According to HSE12s, Hg2Cu2MgSr in P-3m1 has an average volume per atom of 22.5 Å³/atom.
According to PET-OMat-S+D3(BJ) (machine-learned potential), C17H15NO4 in P1 (under 4.5 GPa) has an average volume per atom of 7.8 Å³/atom. Experimentally, C17H15NO4 (P1) at ambient pressure has a volume of 10.02 Å³/atom (293 K, diffraction).
At the PET-OMAD-S (machine-learned potential) level, L12 Pd3Sn in Pm-3m (+3% biaxial strain in the (111) plane) shows an average volume per atom of 16.2 Å³/atom. In experiments on unstrained Pd3Sn (Pm-3m), the volume is 15.71 Å³/atom (diffraction).
According to r²SCAN, UNa2TeO7 in Imma has an average volume per atom of 13.9 Å³/atom.
At the PET-OMat-S (machine-learned potential) level, CuInBaTe2Se in Cmc21 shows an average volume per atom of 29.7 Å³/atom.
According to r²SCAN, SnMgN2 in I-42d has an average volume per atom of 13.9 Å³/atom.
At the r2SCAN+rVV10 level, Bi4Au3Gd3 in I-43d shows an average volume per atom of 25.8 Å³/atom.
At the r²SCAN level, Ba2Na3N in P-3m1 shows an average volume per atom of 37.2 Å³/atom.
According to r²SCAN, BaO in P4/nmm has an average volume per atom of 20.5 Å³/atom.
According to r²SCAN, Ni2Ca3O6 in I4/mmm has an average volume per atom of 11.6 Å³/atom.
At the SCAN level, CdSrSi in P63/mmc shows an average volume per atom of 26.2 Å³/atom.
At the r²SCAN level, HoAgS2 in P43212 shows an average volume per atom of 22.3 Å³/atom. In experiments on HoAgS2 (P21), the volume is 21.78 Å³/atom (diffraction).